First-principles data

cubic perovskite SrRuO3 (double counting: following, bands: pbesol, kelvin: 600) was studied in PBEsol+DMFT at 600 K, where its percentage of magnetic-ion-derived states at the poorer edge of the DMFT gap E_g, reported as 0 if E_g is zero or set by a wide band equals 0.00 % and its electronic heat capacity coefficient by DMFT equals 39.0 mJ/(mol K²). When SrRuO3 (Pnma) is measured, the Sommerfeld coefficient is 30 mJ/(mol K²) (from 1 to 7 K, by relaxation calorimetry, on a polycrystal).